| Compound | Space group | measured | Theory | Bulk modulus [GPa] |
|---|---|---|---|---|
| Sc2Pd4ZnIn | No. 166 | - | r²SCAN | 133 |
| SrCaZn4 | No. 44 | - | r²SCAN | 44 |
| α-trimagnesium dibismuthide | No. 164 | bulk modulus 37 GPa (trigonal CaAl2Si2-type, 300 K, equation of state fit to powder XRD) | r2SCAN+D3 | 43 |
| V5B2P | No. 140 | - | r²SCAN | 255 |
| AgZnVO4 | No. 82 | - | r²SCAN | 64 |
| Sc4C3 | No. 220 | bulk modulus 157 GPa | r²SCAN | 118 |
| Ca2MgPt2Al3 | No. 8 | - | r²SCAN | 62 |
| ZrTi2Mn | No. 123 | - | r²SCAN | 127 |
| VSi(BO3)2 | R-3 | - | r2SCAN+U | 192 |
| V6CoAl | No. 200 | - | r²SCAN | 199 |
| Sc3In2N5 | No. 139 | - | GGA-PBEsol | 197 |
| Mg3CdPbSeTe4 | No. 8 | - | MACE-MPA-0 (machine-learned potential) | 30 |